Nb3Sb4Te3(111) [Im-3m]
functional: r2SCAN meta-GGA
work function: 4.6 eV

KMn2Be2As3 [P4mm]
functional: r2SCAN meta-GGA
formation energy: -0.4 eV/atom

Pb2HgO2Cl2 [C2/m]
functional: HSE06+D3
magnetic moment: 0.0 μB/atom

Na2CaTiPt4 [I4/mmm]
functional: a learned potential, which relaxed it where DFT didn't
volume, as a learned potential alone relaxes it: 16.65 Å³ per atom
formation energy, as a learned potential alone relaxes it: -0.297 eV per atom
energy above rivals, as a learned potential alone relaxes it: 375 meV per atom

Tl3TaSe4 [I-43m]
functional: DFT (PBEsol)
density: 7.73 g/cm³

ZnFe3O6 [R3]
functional: r2SCAN meta-GGA
largest atomic moment: 3.75 μB
magnetisation: 0.12 T
lead of parallel spins over the best other order: -256 meV per magnetic atom

Si2H6S [Pnn2]
functional: r2SCAN+D4
density: 1.27 g/cm³

ordered Ge0.2Si0.8C [P3m1], +1% biaxial strain in the (0001) plane
functional: GFN1-xTB (tight binding)
hole mass (harmonic mean over directions): 1.164 m_e
energy relative to the unstrained cell: 3.346 meV/atom
mean in-plane stress, positive in tension: 4.599 GPa

Ta5Sb4 [I4/m]
functional: r2SCAN meta-GGA
volume: 21 Å³/atom
lab value: volume 20.62 Å³/atom (293 K, diffraction)

strontianite (SrCO3) [Pnma]
functional: DD-r2SCANH with spin-orbit coupling
computed band gap: 8.9 eV

Ti2Mo [I4/mmm]
functional: r2SCAN meta-GGA
volume: 17 Å³/atom

KSnP [P3m1]
functional: DD-RSH-CAM with spin-orbit coupling
computed excess of the least direct gap over the band gap by DD-RSH-CAM: 0.04 eV

SrCu3Zn2 [P6/mmm]
functional: r2SCAN meta-GGA
computed band gap: 0.0 eV

AcGa2 [P6/mmm]
functional: r2SCAN meta-GGA
resistivity at 300 K of a square wire 8 nm wide in r2SCAN: 65.0 μΩ cm

LiZnAuCl4 [P2]
functional: r2SCAN+rVV10
magnetic moment: 0.0 μB/atom

KSnCl3 [Pnma]
functional: r2SCAN+rVV10
formation energy: -1.7 eV/atom

NiZr4S8 [P3m1], double counting: fixed, kelvin: 300
functional: PBEsol+DMFT at 300 K with a fixed double counting, paramagnetic
paramagnet's gap by DMFT: 0.0 eV
mass enhancement by DMFT: 2.9
electronic heat capacity coefficient γ by DMFT, per formula unit: 13.3 mJ/(mol K²)
paramagnet's largest lasting local moment along one axis by DMFT: 0.5 μB
largest instantaneous local moment along one axis by DMFT: 1.04 μB

ZrSnS3 [Pnma]
functional: HSE06+D3
volume: 23 Å³/atom
lab value: volume 23.63 Å³/atom (295 K, diffraction)

Pt [Fm-3m]
functional: r2SCAN meta-GGA
volume: 15 Å³/atom
lab value: volume 15.09 Å³/atom (diffraction)

Y2ZrO5 [P-1]
functional: DFT-LDA
volume: 13 Å³/atom

La3FeGe5 [C2/m]
functional: r2SCAN meta-GGA
largest atomic moment: 2.71 μB
magnetisation: 0.14 T
size of the spin polarisation at Fermi level: 15 %
lead of parallel spins over the best other order: 6 meV per magnetic atom

WO3 [R3]
functional: r2SCAN, of the electrons alone, at long wavelengths
refractive index: 2.100
birefringence: 0.005
lab value: WO3 (P21/c): refractive index 2.5 (single crystal, 298 K, mean of principal indices, modified Chaulnes method), size of the birefringence 0.42 (single crystal, 298 K, maximum birefringence, modified Chaulnes method)

BaSrNF [R3m]
functional: r2SCAN meta-GGA
density: 5.15 g/cm³
energy above competing phases: 5 meV/atom
cohesive energy: 4.39 eV/atom

YCo2Sn [Fm-3m]
functional: r2SCAN meta-GGA
magnetic moment: 0.0 μB/atom

UAu2Be2 [Fmmm]
functional: DFT (PBE)
magnetic moment: 0.0 μB/atom

HfTi2C [Cmmm]
functional: PET-MAD, quasi-harmonic to first order (on a structure that the potential relaxed and DFT didn't)
mean linear thermal expansion at 300 K by a learned potential: 6.3 10⁻⁶/K
mean linear thermal expansion from 300 to 1000 K by a learned potential: 7.2 10⁻⁶/K
mean Grüneisen parameter at 300 K by a learned potential: 1.14
thermal expansion along a at 300 K by a learned potential: 1.2 10⁻⁶/K
thermal expansion along b at 300 K by a learned potential: 10.5 10⁻⁶/K
thermal expansion along c at 300 K by a learned potential: 7.3 10⁻⁶/K

ordered LiBa0.75Sr0.25F3 [Im-3m]
functional: DFT (PBEsol)
magnetic moment: 0.0 μB/atom

Rb3KS2 [P42/mcm], start: HSE06
functional: derived from G0W0 from HSE06
widening of HSE06's gap by G0W0: 1.24 eV

Li2MnF5 [C2/c]
functional: r2SCAN+U
largest atomic moment: 3.29 μB
magnetisation: 0.00 T
lead of parallel spins over the best other order: -9 meV per magnetic atom

Cs2CeF6 [Fm-3m]
functional: DFT (PBEsol)
magnetic moment: 0.0 μB/atom

KBa2Mn2Bi5 [Cmcm]
functional: r2SCAN meta-GGA
density: 7.13 g/cm³
energy above competing phases: 18 meV/atom
cohesive energy: 2.89 eV/atom
states at Fermi level: 0.15 per eV per atom

L21 Ru2VGa
functional: DFT (PBEsol)
resistivity at 300 K: 23 μΩ cm